Computed values

Crystal; Space group; Case; Functional; Remark; Result; experiment
In2Te3; Cc, no. 9; -; HSE06; -; theoretical Eg (direct) 1.31 eV; In2Te3 (F-43m): smallest direct gap = 1.14 eV (298 K)
C20H15N2OP; P-1; -; HSE06; -; "theoretical Eg (direct) 3.83 eV; theoretical SOC-corrected band gap 3.81 eV"; -
BaLa2In2Se7; Pbam, no. 55; lattice parameters and atomic positions from r2SCAN+rVV10; G0W0 from r2SCAN, plus r2SCAN's shift by spin-orbit coupling; -; theoretical Eg (direct) 1.82 eV; -
Cu2CdSiS4; I-42m, no. 121; -; HSE06; -; theoretical Eg (direct) 2.35 eV; Cu2CdSiS4 (orthorhombic, Pmn21): band gap = 2.45 eV
SrCaCoF7; Pnma, no. 62; -; r2SCAN+U; -; theoretical Eg (direct) 2.75 eV; -
Ce2PbAt2; P-3m1, no. 164; -; HSE06; -; theoretical Eg (direct) 0.48 eV; -
Li2Ca2IrO6; C2/m, no. 12; -; HSE06; -; theoretical Eg (direct) 2.35 eV; -
YBiO3; R3c, no. 161; -; HSE06; -; "theoretical Eg (direct) 4.52 eV; theoretical SOC-corrected band gap 3.85 eV"; YBiO3 (defective fluorite-type cubic, Fm-3m): smallest direct gap = 3.6 eV (film, spectroscopic ellipsometry and optical transmission)
CsGdCdSe3; Cmcm; -; PBEsol; -; theoretical Eg (direct) 1.46 eV; band gap = 2.54 eV (single crystal, (001) face)
Ag3Ge5As6; I-43m, no. 217; -; HSE06; -; theoretical Eg (direct) 0.99 eV; -
Gd2O2Te; I4/mmm, no. 139; -; r2SCAN; -; "theoretical Eg (direct) 2.05 eV; theoretical SOC-corrected band gap 1.74 eV"; -
C16H15BrN2S2; P-1, no. 2; -; HSE06; -; "theoretical Eg (direct) 3.63 eV; theoretical SOC-corrected band gap 3.59 eV"; -
RbBa2P5O15; Pc, no. 7; -; B3LYP; -; theoretical Eg (direct) 7.29 eV; -
double perovskite LiLa2TaO6; -; -; HSE06; -; "theoretical Eg (direct) 5.67 eV; density ρ 7.19 g cm⁻³; E_hull (compound itself excluded from the hull) 9 meV per atom"; -
K3Fe2Cl9; P-3m1, no. 164; -; HSE06; -; theoretical Eg (direct) 2.98 eV; -
C10H10ClNO; P21; -; HSE06; -; "theoretical Eg (direct) 2.97 eV; theoretical SOC-corrected band gap 2.88 eV"; -
CsGeBrF2; P2_1/m, no. 11; -; HSE06; -; "theoretical Eg (direct) 4.62 eV; theoretical SOC-corrected band gap 4.58 eV"; -
SrBiO2(NO3); Cm, no. 8; -; HSE06; -; "theoretical Eg (direct) 3.52 eV; theoretical SOC-corrected band gap 3.27 eV; theoretical min. direct gap (incl. SOC) 3.51 eV"; -
CsRb2Cl3; Immm; -; HSE06; -; "theoretical Eg (direct) 6.27 eV; theoretical SOC-corrected band gap 6.21 eV"; -
rhombohedral CsGeBr3; R3m, no. 160; -; HSEsol; -; theoretical Eg (direct) 1.56 eV; -
NaSrGaO3; Pna2_1, no. 33; -; HSE06; -; "theoretical Eg (direct) 4.63 eV; theoretical SOC-corrected band gap 4.62 eV"; -
YMoO3; Pnma, no. 62; -; HSE06; -; "theoretical Eg (direct) 2.67 eV; theoretical SOC-corrected band gap 2.67 eV"; -
Li2PrTbO2Se2; P4mm, no. 99; -; r2SCAN; 4f levels left out; theoretical Eg (direct) 3.15 eV; -
BaFeF5; P2_1/c, no. 14; -; HSE06; -; theoretical Eg (direct) 5.12 eV; -
K2CoS2; Ibam, no. 72; -; r2SCAN+rVV10; -; theoretical Eg (direct) 1.58 eV; -
Cs2YbBr4; I4/mmm; -; HSE06; -; "theoretical Eg (direct) 2.86 eV; theoretical SOC-corrected band gap 2.24 eV; theoretical min. direct gap (incl. SOC) 2.24 eV"; -
Na2BiSnCl8; P2/m, no. 10; -; r2SCAN+rVV10; -; "theoretical Eg (direct) 0.49 eV; theoretical SOC-corrected band gap 0.43 eV"; -
Na3Ba3BiAs2; P-62m, no. 189; -; HSE06; -; "theoretical Eg (direct) 1.32 eV; theoretical SOC-corrected band gap 1.04 eV; theoretical min. direct gap (incl. SOC) 1.04 eV"; -